| crystal | symmetry | system | observed | theory | remark | result |
|---|---|---|---|---|---|---|
| CsK2LiBr4 | Cmcm | - | - | r2SCAN+rVV10 | - | computed least direct gap 4.96 eV |
| Ta2Se | P4/nmm | - | band gap = 0 eV (a metal, no gap) | HSE06 | - | computed band gap 0.00 eV |
| KTlTe | Pnma | (111) surface | - | r2SCAN+rVV10 | - | surface energy 0.30 J/m2 |
| Sr<sub>2</sub>RhPt<sub>3</sub>Sn<sub>4</sub> | P-4m2 | - | - | r2SCAN | - | absorption of a small sphere in water (400 to 700 nm) 29 μm²/μm³; absorption of a small sphere in water (700 to 1350 nm) 5.1 μm²/μm³ |
| Ag<sub>3</sub>SiF<sub>7</sub> | Cm | - | - | r2SCAN | - | formation energy -2.20 eV/atom |
| La<sub>3</sub>InGa | Fmmm | - | - | r2SCAN | - | nearest neighbours (In–In) 2.87 Å; nearest neighbours (La–Ga) 3.20 Å |
| LiCr2P3O10 | P21/m | - | - | r2SCAN+U | - | mean Bader basin volume (Li) 3.5 Å³; mean Bader basin volume (Cr) 10.9 Å³; mean Bader basin volume (P) 2.8 Å³; mean Bader basin volume (O) 14.9 Å³ |
| YGeTe3 | P-31m | elements: metals | - | r2SCAN | - | energy of the cheapest swap of two unlike atoms 2.05 eV |
| CaInF<sub>5</sub> | C2/c | holes | - | r2SCAN + SOC | The holes are so heavy that they may hop rather than move in bands, which the calculation assumes | Seebeck coefficient at 600 K (doping 1e+18 per cm³) 825 μV/K; Seebeck coefficient at 600 K (doping 1e+19 per cm³) 627 μV/K; Seebeck coefficient at 600 K (doping 1e+20 per cm³) 429 μV/K; Seebeck coefficient at 600 K (doping 1e+21 per cm³) 233 μV/K |
| BIBO (BiB<sub>3</sub>O<sub>6</sub>) | - | - | bulk modulus = 38 GPa (high-pressure powder XRD) | HSE06 | - | bulk modulus 52 GPa |
| Ba<sub>2</sub>Au<sub>3</sub>In | Fmmm | - | - | r2SCAN | - | density 9.09 g/cm³ |
| SrPd<sub>4</sub>As<sub>2</sub> (201) surface | P4<sub>2</sub>/mnm | - | - | r2SCAN | - | work function 3.95 eV |
| Al(SO<sub>4</sub>)(OH) | C2/c | holes | - | r2SCAN + SOC | - | Seebeck coefficient at 600 K (doping 1e+18 per cm³) 783 μV/K; Seebeck coefficient at 600 K (doping 1e+19 per cm³) 585 μV/K; Seebeck coefficient at 600 K (doping 1e+20 per cm³) 387 μV/K; Seebeck coefficient at 600 K (doping 1e+21 per cm³) 190 μV/K |
| TaNbW<sub>6</sub> | Cmmm | - | - | r2SCAN | - | bulk modulus 287 GPa |
| LaNi2SbAs | P4/nmm | - | - | r2SCAN | - | field gradient Vzz (La) -2.16 ×10²¹ V/m²; field gradient's asymmetry (La) 0.00; quadrupole coupling size (La) 10.7 MHz; highest NQR line (La) 2.30 MHz; field gradient Vzz (Sb) 3.71 ×10²¹ V/m²; field gradient's asymmetry (Sb) 0.00 |
| SrNiCuSi | P-6m2 | - | - | r2SCAN | - | interband ε2 (3 eV) 5.2; interband ε2 (5 eV) 4.3 |